DFT results

Crystal  Symmetry  System  Functional  Remark  Result  measured
BiMnAlO₅  #55  -  r2SCAN+U  -  calculated band gap 1.24 eV  -
CoPdSb₄  #10  -  r²SCAN  -  bulk modulus 100 GPa  -
rock-salt BaO  Fm-3m  -  r²SCAN  -  band edge's slope at 300 K (conduction edge at a fixed lattice) 0.12 meV/K; band edge's zero point shift (conduction edge at a fixed lattice) -103 meV; band edge's shift at 300 K (conduction edge at a fixed lattice) -60 meV  -
Cs₂K₂TeO₅  #136  -  r²SCAN  -  static permittivity 9.0  -
HfCo4Ga3  I4/mmm  -  GGA-PBEsol  -  density of states within about 0.2 eV of the Fermi level 0.604 states/eV per atom  -
MgTi₂O₄  #1  -  r2SCAN+U  -  volume 11.2 Å³ per atom  -
La4Pt7  C222  -  r²SCAN  -  absorption of a small sphere in water (400 to 700 nm) 12 μm²/μm³; absorption of a small sphere in water (700 to 1350 nm) 6.9 μm²/μm³  -
MgPtCuTl  #216  -  optPBE-vdW  -  lowest optical phonon at the zone centre (negative if imaginary) 66.68 cm⁻¹  -
HfGa2  I41/amd  -  r²SCAN  -  rms displacement along one axis at 0 K (Hf) 0.030 Å; rms displacement along one axis at 0 K (Ga) 0.042 Å  -
half-Heusler TbNiSb  F-43m  holes  r2SCAN+SOC  The undoped crystal's own electrons and holes change the coefficient by 10 μV/K or more up to 10¹⁹ per cm³ at 600 K and up to 10²⁰ at 900 K, and the second set's often at heavier doping and lower temperature too. Those values hang on the gap, and on giving electrons and holes the same relaxation time. In the DFT code and without spin-orbit coupling, HSE06 gives these bands a gap of 0.47 eV  Seebeck coefficient at 600 K (doping 1e+18 per cm³) 153 μV/K; Seebeck coefficient at 600 K (doping 1e+19 per cm³) 349 μV/K; Seebeck coefficient at 600 K (doping 1e+20 per cm³) 199 μV/K; Seebeck coefficient at 600 K (doping 1e+21 per cm³) 67 μV/K  -
fergusonite LaNbO₄  -  -  HSE  -  calculated least direct gap 5.42 eV  band gap = 4.35 eV (monoclinic fergusonite, powder, UV-vis diffuse reflectance)
HfWMn  #74  -  r²SCAN  -  mean Bader basin volume (Hf) 14.4 Å³; mean Bader basin volume (W) 20.7 Å³; mean Bader basin volume (Mn) 14.3 Å³  -
SrCaAuSb  #216  -  GW (G0W0 from PBE)  -  calculated band gap 1.02 eV  -
TlDySe₂  #166  at 300 K  r2SCAN+rVV10  -  frequency below which heat is carried in 100 nm grains (50%) 55 cm-1; frequency below which heat is carried in 100 nm grains (90%) 148 cm-1  -
Ru₆Sn₅P  #71  -  HSE  -  energy of formation -0.16 eV per atom  -
BaLa₂(TeO₆)(O₂)  #2  -  r²SCAN  -  mean Bader basin volume (Ba) 26.7 Å³; mean Bader basin volume (La) 19.8 Å³; mean Bader basin volume (Te) 8.4 Å³; mean Bader basin volume (O) 16.8 Å³  -